{"compound": "C14H12CoN2O10", "space_group": "P-1", "method": "LC-ωPBE", "calculated E_g [eV]": 8.06}
{"compound": "MnCuSrGe2", "space_group": "I-4m2", "system": "+3% [001] uniaxial strain", "method": "HSE", "calculated E_g [eV]": 0.00}
{"compound": "CuPd2Ni3", "space_group": "C2/m", "method": "r²SCAN", "calculated E_g [eV]": 0.00}
{"compound": "AuBa3I2", "space_group": "C2/m", "method": "r2SCAN+rVV10", "calculated E_g [eV]": 0.00}
{"compound": "BeP", "space_group": "C2/m", "method": "HSE", "calculated E_g [eV]": 0.74}
{"compound": "ZnTiZr2N", "space_group": "P4/mmm", "method": "r²SCAN", "calculated E_g [eV]": 0.00}
{"compound": "BiAsO4", "space_group": "P21/m", "method": "HSE", "calculated E_g [eV]": 4.85}
{"compound": "In3AgAu2Y2Ca", "space_group": "Ima2", "method": "r2SCAN+rVV10+SOC", "calculated E_g [eV]": 0.00}
{"compound": "TcSi22O48S", "space_group": "C2", "method": "HSE", "calculated E_g [eV]": 2.80}
{"compound": "InBa2Ge3", "space_group": "Cm", "method": "r²SCAN", "calculated E_g [eV]": 0.00}
{"compound": "AlCr(BO3)2", "space_group": "C2/m", "method": "HSE", "calculated E_g [eV]": 4.79}
{"compound": "MnMgO2", "space_group": "Pmmn", "method": "r2SCAN+U", "calculated E_g [eV]": 2.79}
{"compound": "Cd2BeMgTe4 (010)", "space_group": "Cm", "system": "thickness t = 11.0 Å", "method": "BLYP", "calculated E_g [eV]": 1.76}
{"compound": "Zn6Au5Sc", "space_group": "Immm", "method": "r²SCAN", "calculated E_g [eV]": 0.00}
{"compound": "HfSn2SiO8", "space_group": "Cmmm", "method": "DD-RSH-CAM+SOC", "calculated E_g [eV]": 5.58}
{"compound": "Rb2GeH5F", "space_group": "I4mm", "system": "at the lattice parameters of Rb2SiH5F", "method": "GGA-PBEsol", "calculated E_g [eV]": 1.69}
{"compound": "SnPtMnO6", "space_group": "P42nm", "method": "r2SCAN+U", "calculated E_g [eV]": 0.67}
{"compound": "ordered LiTa0.25Nb0.75O3", "space_group": "R3", "method": "r²SCAN", "calculated E_g [eV]": 4.00, "experiment": "LiTa0.25Nb0.75O3 (alloy, R3c): band gap = 4.1 eV (diffuse reflectance)"}
{"compound": "Li3V2O2(PO4)2", "space_group": "P-1", "method": "HSE", "calculated E_g [eV]": 1.98}
{"compound": "ZrSi2O6", "space_group": "C2/c", "method": "HSE", "calculated E_g [eV]": 6.79}
{"compound": "Ge3As4", "space_group": "Fd-3m", "method": "LDA", "calculated E_g [eV]": 0.00}
{"compound": "WV4", "space_group": "R-3m", "system": "pressure: 12 GPa", "method": "LDA", "calculated E_g [eV]": 0.00}
{"compound": "AlAsSiSe", "space_group": "P3m1", "system": "+1% [11-20] uniaxial strain", "method": "HSE06+D3", "calculated E_g [eV]": 1.63}
{"compound": "TaAl", "space_group": "Immm", "method": "optB88-vdW", "calculated E_g [eV]": 0.00, "experiment": "TaAl (phase not stated): band gap = 0 eV (metallic, no gap)"}